| crystal | space group | case | lab value | method | remark | result |
|---|---|---|---|---|---|---|
| InRb2CsBr2Cl2 | P2/m | - | - | vdW-DF-cx | doubtful: the cell and its end members may not have kept one structure | ΔH_mix relative to CsRb2InBr4 (P2/m) and CsRb2InCl4 (P2/m) 14.59 meV atom⁻¹ |
| NaPTeO5 | P-1 | - | band gap = 3.83 eV (powder, 298 K, UV-vis-NIR diffuse reflectance) | GW (G0W0 from r2SCAN) | - | calculated band-gap energy 6.15 eV |
| CaScPd2As2 | P63/mmc | - | - | r²SCAN | - | mean imaginary dielectric constant ε₂ due to interband transitions at wavelengths of 800 to 2500 nm 8.9 |
| GdNpCl6 | C2 | - | - | r2SCAN+rVV10 | - | gadolinium electric field gradient (V_zz) 4.44 ×10²¹ V/m²; asymmetry parameter of the electric field gradient at Gd 0.42; magnitude of the Gd quadrupole coupling constant 136 MHz; highest nuclear quadrupole resonance frequency of gadolinium 70.2 MHz |
| cobalt aluminide (CoAl) | P2_13 | - | CoAl (CsCl type, Pm-3m): formation enthalpy = -26.4 kcal/mol | PET-OMat-S (machine-learned potential) | - | E_form -0.42 eV atom⁻¹ |
| AuN2Te | P-1 | n-type carriers | - | r2SCAN + SOC | The undoped crystal's own electrons and holes change the coefficient by 10 μV/K or more up to 10¹⁸ per cm³ at 600 K and up to 10¹⁹ at 900 K, and the second set's often at heavier doping and lower temperature too. Those values hang on the gap, and on giving electrons and holes the same relaxation time. r2SCAN usually makes a gap too narrow. HSE06 gives these bands a gap of 1.13 eV | thermoelectric power at 600 K and a carrier density of 1e+18 cm⁻³ -690 μV/K; thermoelectric power at 600 K and a carrier density of 1e+19 cm⁻³ -502 μV/K; thermoelectric power at 600 K and a carrier density of 1e+20 cm⁻³ -305 μV/K; thermoelectric power at 600 K and a carrier density of 1e+21 cm⁻³ -118 μV/K |
| Ga2Zn2ScLa | P-3m1 | - | - | r²SCAN | - | bulk modulus B_0 79 GPa |
| La9ScSn2 | P4/mmm | - | - | r²SCAN | - | E_form -0.34 eV atom⁻¹ |
| SnAgCu4 | C2/m | - | - | PET-MAD-S 1.6 (machine-learned potential) | doubtful: it relaxed to a cell whose proportions differ from the given one's by over 8% | bulk modulus B_0 113 GPa |
| GeSbTe2Se | Cmc2_1 | - | - | r2SCAN+rVV10 | - | E_form -0.11 eV atom⁻¹ |
| C12H17ClN3O6 | Fdd2 | - | - | r2SCAN+rVV10 | - | chlorine electric field gradient (V_zz) 0.62 ×10²¹ V/m²; asymmetry parameter of the electric field gradient at Cl 0.99; magnitude of the Cl quadrupole coupling constant 1.22 MHz; highest nuclear quadrupole resonance frequency of chlorine 0.701 MHz |
| Hf5Ta2 | I4/mmm | - | - | HSE06 | without LO-TO splitting | highest optical phonon frequency at Γ 170 cm^-1 |